First-principles data

a Pourbaix diagram (r2SCAN+rVV10, with tabulated energies of ions and oxides) predicts that trigonal lanthanum gadolinium oxide (LaGdO3) (space group No. 156) (pH: 7) has a Pourbaix decomposition energy at pH 7 and 1.23 V of 0.37 eV/atom, a fraction of non-O, non-H atoms dissolved or released as gas at pH 7 and 1.23 V of 100 % and a volume of oxygen-bearing solid decomposition products relative to the original volume at 1.23 V and pH 7 of 0.0.
r2SCAN predicts that hexagonal C3Ca3N3Rh (space group No. 176) has a volume of 16.1 Å^3/atom.
r2SCAN with spin-orbit coupling gives rhombohedral barium zirconium selenide (BaZrSe3) (space group No. 148) a VBM spin splitting (r2SCAN) of 0.000 meV, a Rashba spin-orbit coupling strength at the top of the valence band in r2SCAN of 0.00 eV Å, a r2SCAN spin splitting at the conduction band minimum of 0.000 meV, an α_R (CBM, r2SCAN) of 0.00 eV Å and a valence-band-edge valley splitting calculated with r²SCAN of 0.000 meV.
RPBE predicts that Pt/Ru(0001) (ε = −1%, T = 25 °C, p = 1 Pa) has a minimum site-exchange energy with the second layer of 0.97 eV and a barrier for the reaction of atomic oxygen with atomic hydrogen of 0.72 eV.
PBE0@PBE gives tetragonal CGeSi2 (space group No. 122) (biaxial ε_∥ = +1%, (001) plane) a calculated lowest direct bandgap of 1.580 eV.
r2SCAN gives monoclinic GaInSSe2 (space group No. 9) (remark: without LO-TO splitting) a highest Γ-point phonon frequency of 320 cm^-1.
r2SCAN gives TlC2O2 (space group C2/m) a static k value of 9.8.
Experimentally, AuTi (Pm-3m) has a volume of 17.23 Å³/atom (diffraction). MACE-MPA-0 (machine-learned potential) predicts that trigonal AuTi (space group No. 164) (4:4 superlattice) has a volume of 17.7 Å^3/atom.
r2SCAN+rVV10 gives tetragonal HfTa2Te2 (space group No. 107) a mass density of 11.49 g cm⁻³, an energy above the lowest-energy combination of other phases of 133 meV atom⁻¹, a cohesive energy per atom of 6.13 eV/atom and a N(E_F) of 0.36 per eV per atom.
r2SCAN+rVV10 predicts that gamma-germanium selenide (space group No. 186) has an interlayer slip barrier per unit area of 1.43 meV Å⁻².
r2SCAN predicts that tetragonal Cu4LaZn2 (space group No. 139) has an energy above the lowest-energy combination of other phases of 21 meV atom⁻¹ and a N(E_F) of 0.41 per eV per atom.
When BiNbO4 (P-1) is measured, the volume is 13.55 Å³/atom (diffraction). HSE06 predicts that monoclinic bismuth niobate (BiNbO4) (space group No. 15) has a volume of 13.1 Å^3/atom.